1. tetragonal Sc$_4$Mg$_3$Ru (P4/mmm): DFT (r2SCAN) ε$_1$ at 633 nm -3.4, imaginary part of the dielectric function at 633 nm 15
2. YFeO4 (I41/amd), at 600 K: r2SCAN+U 50% thermal conductivity accumulation frequency 74 1/cm, 90% thermal conductivity accumulation frequency 192 1/cm
3. hexagonal SrIr$_6$SiAs$_3$ (P$\bar{6}$m2): DFT (r2SCAN) E$_f$ -0.50 eV per atom
4. TaNi$_2$Ga/Si (100): r2SCAN with HSE06 band edges (remark: this method failed its lab check) E$_c$ − E$_F$ at the interface 0.52 eV, E$_F$ − E$_v$ at the interface 0.60 eV
5. (103) monoclinic ordered GeSe$_{0.5}$S$_{0.5}$ surface (P2$_1$/m), top layer Se, then S, from the bulk band edges: r2SCAN+rVV10 VBM depth below vacuum 5.47 eV; vs expt.: GeSe0.5S0.5 (alloy, Pnma): surface ionisation energy 5.6 eV (XPS)
6. MgB$_2$/6H-SiC (0001): DFT (r2SCAN) interfacial energy 0.98 J/m²
7. rhombohedral Bi$_2$SnSe$_4$ (R$\bar{3}$m): r2SCAN+rVV10 interlayer sliding barrier 2.63 meV Å⁻²
8. orthorhombic Mn$_4$VPtC$_2$ (Immm): PBEsol+DMFT calculated band gap E$_g$ 0.00 eV
9. Ca3LaIr2 (C2/m): DFT (r2SCAN) Im ε$_{inter}$ at ħω = 0.5 eV 52, Im ε$_{inter}$ at ħω = 0.75 eV 43, Im ε$_{inter}$ at ħω = 1 eV 31, Im ε$_{inter}$ at ħω = 1.25 eV 23, Im ε$_{inter}$ at ħω = 1.5 eV 19, Im ε$_{inter}$ at ħω = 2 eV 15
10. cubic CaPb$_3$ (Pm$\bar{3}$m): DFT (r2SCAN) per-atom electron population of the occupied Pb(6s) states 1.8, occupied Pb 6s band center relative to the Fermi level -8.54 eV, per-atom electron population of the occupied Pb(6p) states 2.6, occupied Pb 6p band center relative to the Fermi level -2.51 eV
11. triclinic C$_{11}$H$_{13}$ClN$_2$O$_5$S (P$\bar{1}$): r2SCAN+rVV10 magnitude of e²qQ/h at the Cl site 69.0 MHz, highest zero-field quadrupole resonance frequency of the Cl nuclei 34.5 MHz
12. tetragonal BaCu$_8$Zn$_4$ (I4/mmm): DFT (r2SCAN) ε$_1$ at 633 nm -17, imaginary part of the dielectric function at 633 nm 13
13. (111) cubic Ti$_6$Ga$_2$O surface (Fm$\bar{3}$m), top layer O, then Ti$_3$Ga, from the bulk band edges: DFT (r2SCAN) surface electron affinity 4.47 eV
14. tetragonal Ca$_4$SnP (P4/mmm): DFT (PBEsol) resistivity ρ at 300 K 34.8 μΩ·cm
15. tetragonal YBi(AsO$_4$)$_2$ (I$\bar{4}$m2): DFT (r2SCAN) bulk modulus B 130 GPa
16. BaTaS3 (P63/mmc): PBEsol+SOC superconducting gap Δ 0.14 meV, London penetration depth λ$_L$ 97 nm, coherence length in the superconducting state 460 nm, phonon-enhanced Sommerfeld coefficient 4.5 mJ/(K² mol of formula units), electronic density of states N(E$_F$) for both spin directions 0.26 per eV per atom, plasma energy ħω_p 2.5 eV
17. CdZnO2 (Pmn21): DFT (r2SCAN) r2SCAN E$_g$ w/o SOC 0.38 eV
18. Mg2MoPt9 (P4/mmm): DFT (r2SCAN) calculated band-gap energy (incl. SOC) 0.00 eV
19. cubic Ba2HfNbO6 (Fm-3m), +1% (111) biaxial strain: DFT (r2SCAN) cell parameter a 8.295 angstrom, mass per unit volume 7.473 g/cm^3, mean distance to the closest neighbouring atom 2.228 angstrom, smallest first-neighbour distance of oxygen 2.052 angstrom, distance from oxygen to the furthest atom in its first coordination sphere 2.096 angstrom, out-of-plane strain normal to (111) -0.793 %
20. orthorhombic ordered Cs$_{0.75}$Rb$_{0.25}$Br (Cmmm), +3% uniaxial strain along [001], other dimensions held: DFT (PBEsol) low-frequency dielectric constant 6.3
21. chalcopyrite CuInTe$_2$: r2SCAN+rVV10 G 22 GPa, Young's modulus (Y) 57 GPa; vs expt.: Young's modulus 64 GPa (chalcopyrite, ultrasound)
22. monoclinic LaZnFe$_2$O$_6$ (Pm): r2SCAN+U E$_f$ -2.07 eV per atom
23. trigonal RbNaZn$_2$P$_2$ (P$\bar{3}$m1): DFT (r2SCAN) mass per unit volume 3.659 g/cm^3, mean distance to the closest neighbouring atom 2.671 angstrom, cell parameter a 4.042 angstrom, lattice parameter c 9.660 angstrom, mean bond length between the P site and its 3 nearest neighbours 2.334 angstrom
24. monoclinic Ca$_2$Au$_2$Ga (C2/m): DFT (r2SCAN) unscreened plasma energy of the conduction electrons 3.42 eV, minimum unscreened plasma energy over polarizations 2.60 eV, energy of the lowest plasmon mode 3.85 eV, optical transparency window width ΔE above the plasmon 0.00 eV, plasmonic quality factor −ε$_1$/ε$_2$ at 633 nm 0.60, solar energy absorption of an opaque layer 35 %
25. tetragonal LiErF$_4$ (I4$_1$/a): r2SCAN shifted to the HSE06 gap index of refraction at 589 nm for light polarized perpendicular to the c-axis 1.48, n$_c$(589 nm) 1.49; vs expt.: refractive index 1.464 (scheelite, in the basal plane), refractive index 1.497 (single crystal, at 589 nm, along c)
26. cubic W$_2$VMo (Fm$\bar{3}$m): DFT (r2SCAN) wavenumber of the lowest-lying optical phonon at the Brillouin zone centre (negative if imaginary) 169.8 1/cm
27. triclinic PbMo$_2$O$_5$(SeO$_3$)$_2$ (P$\bar{1}$): r2SCAN and r2SCAN+rVV10 highest infrared-active longitudinal optical mode frequency 982 1/cm
28. Ti (0001) coating on La$_2$O$_3$ (0001): r2SCAN+rVV10 with HSE06 band edges E$_c$ − E$_F$ at the interface 0.94 eV
29. monoclinic Pt$_3$Al$_5$Si (C2/c): DFT (r2SCAN) mean Bader charge on platinum atoms -3.59 e, mean Bader charge on aluminum atoms 2.01 e, mean Bader charge on silicon atoms 0.70 e
30. Ba4PdN (C2/m): r2SCAN+rVV10 shortest Ba–N bond length 2.70 angstrom, shortest Ba–Pd bond length 3.02 angstrom
31. I$\bar{4}$2d CdSnAs$_2$ (100)/F$\bar{4}$3m CdS (100) junction, fit 2: hybrid DFT (HSE06) (remark: not checked against measurements) valence-band edge of CdSnAs$_2$ above that of CdS 1.13 eV, conduction-band edge of CdSnAs$_2$ above that of CdS -0.79 eV
32. Sc2Pd9Te (P4/mmm): DFT (r2SCAN) Im ε$_{inter}$ at ħω = 3 eV 14, Im ε$_{inter}$ at ħω = 5 eV 7.4